Calculated properties

| Compound | Symmetry | System | expt. | Functional | Remark | Result |
|---|---|---|---|---|---|---|
| TaNbTe$_2$I$_2$ | Cm, No. 8 | - | - | r2SCAN+rVV10 | - | formation enthalpy -0.54 eV atom⁻¹ |
| α-Ga$_2$O$_3$ | R-3c, No. 167 | - | a = 4.979, c = 13.429 Å (α (corundum type), 297 K, X-ray diffraction), density 6.4 g/cm³ (α) | DFT-PBEsol | - | a-axis length 5.006 angstrom; lattice parameter c 13.46 angstrom; mass density 6.394 g/cc; average nearest-neighbour interatomic distance 1.932 angstrom |
| InSnSeCl | Pmn2$_1$, No. 31 | start: r²SCAN | - | G0W0 from r2SCAN | - | minimum direct gap from r²SCAN-based G₀W₀ 1.66 eV; difference between the direct and fundamental band gaps (G0W0 from r2SCAN) 0.17 eV |
| MgZn$_2$Te$_3$(11-20) slab | P3m1, No. 156 | 4.4 Å film | - | HSE06@PBE | - | VBM depth below vacuum 6.09 eV |
| La$_2$Fe$_2$Si$_2$C | C2/m, No. 12 | - | - | DFT-r2SCAN | - | mass density 5.92 g/cc; energy above the lowest-energy combination of other phases -18 meV atom⁻¹; atomisation energy per atom 5.39 eV atom⁻¹; density of states at the Fermi energy 0.23 per eV per atom |
| MgSn3O4 | I4mm | sheet, 2 layers | - | r2SCAN+D3(BJ) | - | energy of cleavage 0.49 J/m2 |
| Th2CPo | R-3m | - | - | phonons alone in PBEsol, at 300 K | - | electron mean free path at 300 K 12.5 nm |
| HfAu$_2$Al | Fm-3m, No. 225 | on the lattice of HfAu2In | - | DFT-r2SCAN | - | calculated E$_{gap}$ 0.00 eV |
| Cu | - | -2.25% biaxial strain in the (001) plane | unstrained Cu (Fm-3m): volume 11.83 Å³/atom (diffraction) | DFT-PBEsol | - | volume per atom 11.1 Å^3/atom |
| GaAsO4 | P-43n | gap: G0W0 | - | the Bethe-Salpeter equation (on r2SCAN's bands) | - | BSE binding energy of the lowest singlet exciton 1.522 eV; energy offset ΔE of the lowest optically bright exciton from the lowest singlet state 652 meV; energy of the first non-dark singlet exciton relative to the lowest singlet 4 meV; total oscillator strength of the first bright excitonic transition 2.88 per nm³; first bright exciton's oscillator strength in its most strongly absorbed polarisation 2.9 per nm³; ΔE$_{ST}$ 423.3 meV |
| AlP2O5N | Fmm2 | - | - | DFT-r2SCAN | - | mass density 1.89 g/cc; energy above the lowest-energy combination of other phases 20 meV atom⁻¹; atomisation energy per atom 5.58 eV atom⁻¹ |
| ZnHfO$_3$ | R3c, No. 161 | +2% biaxial strain in the (11-20) plane, other dimensions held | - | SevenNet-l3i5 (machine-learned potential) | doubtful: a control may not isolate what it is meant to, or may not be quite as described | energy difference ΔE with respect to the unstrained lattice 8.620 meV atom⁻¹; mean biaxial stress (tension positive) 5.252 GPa |
| hexagonal close-packed Re | - | +1.2% biaxial strain in the (0001) plane | unstrained Re (P63/mmc): resistivity 17.5 μΩ cm (single crystal, in the basal plane, 275 K), electron–phonon coupling constant 0.46 (by McMillan's formula); unstrained Re (hcp, P63/mmc): resistivity 17.63 μΩ cm (single crystal, along c, 300 K) | DFT-r2SCAN | - | lowest zone-center optical phonon frequency (negative if imaginary) 36.23 cm⁻¹; basal-plane resistivity due to electron-phonon scattering at 300 K 22.94 μΩ-cm; c-axis resistivity due to electron-phonon scattering at 300 K 16.37 μΩ-cm; EPC constant λ 1.035; electronic MFP λ$_e$ (T = 300 K) 3.667 nm |
| hcp Y | - | +1% biaxial strain in the (0001) plane | unstrained Y (P63/mmc): resistivity 72.5 μΩ cm (in the basal plane, 295 K, handbook value); unstrained Y (α, P63/mmc): electron–phonon coupling constant 0.3; unstrained Y (α, hcp, P63/mmc): resistivity 35 μΩ cm (along c, 298 K) | DFT-PBEsol | - | lowest zone-center optical phonon frequency (negative if imaginary) 92.24 cm⁻¹; basal-plane resistivity due to electron-phonon scattering at 300 K 67.25 μΩ-cm; c-axis resistivity due to electron-phonon scattering at 300 K 29.02 μΩ-cm; EPC constant λ 0.614; electronic MFP λ$_e$ (T = 300 K) 2.394 nm |
| Ag | - | at 5 GPa | Ag (Fm-3m) at ambient pressure: electron–phonon coupling constant 0.1 (empirical, from tunnelling, Tc and specific heat) | DFT-PBEsol | - | EPC constant λ 0.109; electronic MFP λ$_e$ (T = 300 K) 58.64 nm |
| Ca2GeI6 | R-3 | - | - | r2SCAN+rVV10 | - | mass density 4.36 g/cc; energy above the lowest-energy combination of other phases 4 meV atom⁻¹; atomisation energy per atom 3.24 eV atom⁻¹ |
| Zn$_2$SSe | P6$_3$mc, No. 186 | Ga$_{Zn}$ (next to 1 S and 3 Se), 1 in 16 | - | DFT-PBE | doubtful: the moment doesn't fit the electron count, so bands are partly filled on this k-mesh | total spin magnetic moment of the cell 0.665 μ_B; largest atomic spin magnetic moment 0.138 μ_B |
| half-Heusler HfPtGe | - | - | - | DFT-PBE | - | net magnetization 0.00 μ_B/atom |
| In$_2$AlP$_2$Sb | I-4m2, No. 119 | - | - | PET-MAD-S 1.6 (machine-learned potential) | - | lowest zone-center optical phonon frequency (negative if imaginary) 47.42 cm⁻¹ |
| Ca3Mn3SnGe2 | P4/nmm | - | - | r2SCAN+rVV10 | - | net magnetization 0.00 μ_B/atom |
| Y$_2$AgCuCl$_8$ | P-4, No. 81 | - | - | DFT-PBE | - | calculated E$_g$^dir 2.850 eV |
| Cd2SnO4 | Pbam | - | - | DFT-HSE06 | - | calculated E$_{gap}$ 2.09 eV |
| Ag$_2$GeS$_3$ | Cmc2$_1$, No. 36 | - | - | DFT-r2SCAN | - | electron large-polaron effective mass 0.193 m₀; large-polaron mass m$_{pol}$ (holes) 1.334 m₀; Fröhlich α$_e$ 0.41; Fröhlich polaron binding energy for electrons 11.8 meV; hole Fröhlich coupling constant α 1.04; hole Fröhlich polaron binding energy E$_{pol}$ 30.6 meV |
| TbRu2Sb | #225 | - | - | DFT-r2SCAN | - | volume per atom 17.6 Å^3/atom |